Simulation summary

* orthorhombic In4RhCa in Pmma, #51, holes: HSE06+SOC S at carrier concentration 1e+18 cm⁻³ and T = 300 K 1 μV K⁻¹, S at carrier concentration 1e+19 cm⁻³ and T = 300 K 1 μV K⁻¹, S at carrier concentration 1e+20 cm⁻³ and T = 300 K 1 μV K⁻¹, S at carrier concentration 1e+21 cm⁻³ and T = 300 K -1 μV K⁻¹
* tetragonal ThB4 (thorium tetraboride) in P4/mbm, #127: r2SCAN meta-GGA G-modulus 187 GPa, Young modulus 430 GPa, ν 0.15, crystallographic density D_x 8.42 g cm⁻³, bulk modulus −V(∂P/∂V) 204 GPa, elastic anisotropy (universal index) 0.04 [measured: Young's modulus 148 GPa (ThB4 type), density 8.45 g/cm³ (ThB4 type, theoretical, from lattice)]
* monoclinic Mn4Y3CaO12 in Pm, #6, 600 K: r2SCAN+U (remark: metallic, and in good metals electrons carry most of the heat; the lattice part leaves out scattering by electrons, so may be too high) κ_L ∥ a (within one 100 nm grain) 2.5 W/m·K, κ_L along b in a single 100 nm grain 2.8 W/m·K, single-grain lattice thermal conductivity κ_l (c axis, 100 nm grain) 2.5 W/m·K
* (111) antiperovskite InLa3O surface in Pm-3m, #221: r2SCAN+rVV10 surface energy per unit area 1.18 J/m^2
* orthorhombic Ta3Ti3B4 in Amm2, #38: r2SCAN meta-GGA bulk resistivity times mean free path along the axis where the product is largest 11.3 ×10⁻¹⁶ Ω m², spin polarisation of the current 6 %
* orthorhombic ordered Mg0.5Cd0.5Te in Amm2, #38: DFT (PBEsol) absorption edge at α = 10 μm⁻¹ 2.469 eV, R(589 nm) 27.38 %, real part of the complex refractive index at 589 nm 3.184, extinction coefficient k at 589 nm 0.180, real part of the complex refractive index at 193 nm 1.142, extinction coefficient k at 193 nm 2.439
* tetragonal Zn5Ir3 in I4/mmm, #139: r2SCAN meta-GGA reflectance at a wavelength of 450 nm 50 %, reflectance at a wavelength of 550 nm 57 %, reflectance at a wavelength of 633 nm 61 %, reflectance at a wavelength of 650 nm 62 %
* CeCu2P2 in P-3m1: r2SCAN meta-GGA hull distance 13 meV atom⁻¹, cohesive energy (E_coh) 4.57 eV atom⁻¹, crystallographic density D_x 6.30 g cm⁻³
* monoclinic TlSb (thallium antimonide) in C2/m, #12: r2SCAN+rVV10 optical dielectric constant (real part, 633 nm) 14, imaginary dielectric function ε_2(633 nm) 30
* monoclinic Ni2CuCaBa2F14 in C2/c, #15: r2SCAN+U theoretical min. direct gap 1.15 eV
* GaN(000-1) covered by Ca2N: r2SCAN with HSE06 band edges (remark: this method failed its lab check) Φ_Bn 3.04 eV, Φ_Bp 0.11 eV
* BeMnF6 in R-3, temperature: 300: Boltzmann equation in PET-OMat, on a structure that the potential relaxed and DFT didn't average phonon linewidth as a percentage of frequency at 300 K from a BTE calculation with a machine learning potential (MLP) 16.16 %
* pyrochlore dysprosium stannate: r2SCAN meta-GGA G-modulus 104 GPa, Young modulus 264 GPa, ν 0.27, crystallographic density D_x 8.00 g cm⁻³, bulk modulus −V(∂P/∂V) 190 GPa, elastic anisotropy (universal index) 0.02
* tetragonal BaGe2As2 in P4_2mc, #105: HSE06 hybrid DFT volume 26.8 Å³ per atom [measured: volume 26.26 Å³/atom (diffraction)]
* CaAu4In in Cmcm: r2SCAN meta-GGA Ca 3d PDOS at E_F (states/eV/Ca atom) 0.26, Au 5d PDOS at E_F (states/eV/Au atom) 0.066, In 5s PDOS at E_F (states/eV/In atom) 0.12, In 5p PDOS at E_F (states/eV/In atom) 0.43
* tetragonal TaMnCuO6 in P4_2nm, #102: HSE06 hybrid DFT theoretical energy gap 1.87 eV
* rhombohedral YBaKB6O12 in R3, #146: r2SCAN meta-GGA boron 2p occupation number per atom 1.1, centre of gravity of the occupied B 2p states with respect to the top of the valence band -4.59 eV, oxygen 2p occupation number per atom 4.9, centre of gravity of the occupied O 2p states with respect to the top of the valence band -2.56 eV
* (100) tetragonal PdBa2 surface in P4_2/mnm, #136: r2SCAN meta-GGA surface energy per unit area 0.53 J/m^2
* tetragonal NiHf2 in I4/mcm, #140: r2SCAN meta-GGA optical dielectric constant (real part, 633 nm) -6.9, imaginary dielectric function ε_2(633 nm) 20
* β-AlGaO3–β-Ga2O3 heterointerface on a (−201) β-AlGaO3 substrate: a dielectric-dependent hybrid+SOC (remark: this method failed a lab check: barrier for holes) valence band offset ΔE_v (positive if lower in β-Ga2O3) -0.221 eV
* WIrCo2 in Cmcm, (001) surface, 8.3 Å film: PBEsol+DMFT maximum PM-phase persistent d-shell moment 0.512 μ_B, highest instantaneous on-site magnetic moment of the d electrons 1.548 μ_B, ratio of the quasiparticle effective mass to the band mass 1.649
* CsCl-type HoRh(110) on top of cubic AlP(110): r2SCAN+rVV10 minimum interfacial distance 2.40 Å, dipole potential step across the interface -0.693 eV
* orthorhombic IrVP in Pnma, #62: r2SCAN meta-GGA hole effective mass along the a axis 0.62 mₑ, c-axis hole effective mass 1.6 mₑ, effective mass of holes in the b direction 1.8 mₑ
* MoNi4Ru in C2/m: r2SCAN meta-GGA average partial charge on molybdenum by Bader partitioning 0.78 e, average partial charge on nickel by Bader partitioning -0.14 e, average partial charge on ruthenium by Bader partitioning -0.22 e
* orthorhombic ZnCdCa2Se4 in Fmm2, #42: r2SCAN50 theoretical energy gap 4.97 eV
* hexagonal Al3CuPd2Hf3 in P-62m, #189: r2SCAN meta-GGA small-sphere absorption in water over the 400–700 nm range 14 μm²/μm³, small-sphere absorption in water over the 700–1350 nm range 3.9 μm²/μm³
* cubic Sn2Cu3Si3P6 in I-43m, #217: DFT (PBEsol) bulk modulus B 89 GPa
* tetragonal CdSrRb2As2 in P-4m2, #115: DD-r2SCANH theoretical widest band gap in the vicinity of the Fermi level 1.447 eV, theoretical highest occupied to lowest unoccupied eigenvalue gap 1.447 eV
* monoclinic CdZn3Sr2O6 in C2, #5: SevenNet-l3i5 (machine-learned potential) arithmetic mean of the Voigt and Reuss shear moduli 39.63 GPa, Young's modulus (Voigt–Reuss–Hill average) 105.8 GPa, ν_H 0.335, longitudinal wave velocity of the polycrystalline aggregate 5.197 km/s, polycrystalline transverse sound velocity 2.591 km/s, Θ_D (elastic) 362.7 K
* C11b tungsten silicide: r2SCAN meta-GGA visible light transmittance of a 10 nm film 26 %, spectral width of the hyperbolic regime 0.00 eV, average interband ε₂ between 800 and 2500 nm 2.8
* wurtzite carborundum, +2.4% uniaxial deformation along [1-100]: DFT-LDA volume 10.4 Å³ per atom [measured: unstrained SiC (P63mc): volume 10.34 Å³/atom (diffraction)]
* chalcopyrite silver indium ditelluride, +1.5% uniaxial deformation along [110]: r2SCAN meta-GGA (remark: without LO-TO splitting) highest phonon wavenumber at q = 0 (without LO–TO splitting) 163 cm-1 [measured: unstrained AgInTe2 (I-42d): highest zone-centre phonon 168 cm⁻¹ (far-infrared reflectivity)]